According to r2SCAN+rVV10, CsAg2VSeS3 in Ama2 has a formation energy of -0.79 eV atom⁻¹.
At the r2SCAN+D3(BJ) level, Ga3Al5Sb8 in R3m shows a formation energy of -0.22 eV atom⁻¹.
At the GGA-PBEsol level, Ti2NiAl3 in R-3m shows a formation energy of -0.48 eV atom⁻¹.
At the r²SCAN level, Ti8FeCo2 in C2/m shows a formation energy of -0.11 eV atom⁻¹.
At the r2SCAN+rVV10 level, Ag2Ta2Se5 in P2_1/m shows a formation energy of -0.64 eV atom⁻¹.
At the RPA@r2SCAN level, NiGe2 in Fm-3m shows a formation energy of -0.06 eV atom⁻¹.
At the r²SCAN level, NaBS4O14 in P2_1/c shows a formation energy of -1.52 eV atom⁻¹.
According to BLYP, HfAu2 in I4/mmm has a formation energy of -0.56 eV atom⁻¹.
At the PBE0 level, BaMnO3 in P6_3mc shows a formation energy of -2.33 eV atom⁻¹.
At the r²SCAN level, La2Zn4Ga3Ge in P-4m2 shows a formation energy of -0.56 eV atom⁻¹.
At the HSE level, BaCa2LaAu in P4/mmm (remark: doubtful: it includes the strain energy of another functional's geometry) shows a formation energy of -0.28 eV atom⁻¹.
According to GGA-PBEsol, LaYCu2O4 in P-3m1 has a formation energy of -2.33 eV atom⁻¹.
According to r2SCAN+rVV10, Ga2S3 in Imm2 has a formation energy of -0.81 eV atom⁻¹. When Ga2S3 (Cc) is measured, the formation enthalpy is -516 kJ/mol (298 K, thermochemical tables).
At the DFT-LDA level, MgAg2SiSe4 in I-4 shows a formation energy of -0.48 eV atom⁻¹.
At the r2SCAN+SOC level, YSc2N3 in Pmmn (remark: doubtful: it includes the strain energy of another functional's geometry) shows a formation energy of -2.07 eV atom⁻¹.
According to HSE, Mn2ZnGa in I4/mmm (remark: doubtful: it includes the strain energy of another functional's geometry) has a formation energy of 0.28 eV atom⁻¹.
According to GGA-PBEsol, AgAuCaGeTe4 in I-4 has a formation energy of -0.30 eV atom⁻¹.
According to r2SCAN-L, Pb2H6Zn in P2_1/c (remark: doubtful: it includes the strain energy of another functional's geometry) has a formation energy of 0.29 eV atom⁻¹.
According to r2SCAN+rVV10, Pd2S3 in Cmcm has a formation energy of -0.32 eV atom⁻¹.
According to r²SCAN, La8Co3Zn2 in P2/m has a formation energy of -0.03 eV atom⁻¹.
At the r2SCAN+U level, InTiMoO6 in P42nm shows a formation energy of -2.38 eV atom⁻¹.
According to MACE-MPA-0 (machine-learned potential), Mn2Nb2Cr3Ru in Pmmm has a formation energy of 0.04 eV atom⁻¹.
At the HSE06+D3 level, PtGa2SiS6 in P-1 shows a formation energy of -0.70 eV atom⁻¹.
At the r2SCAN+U+rVV10 level, CsNaFe2I8 in P-3 shows a formation energy of -0.73 eV atom⁻¹.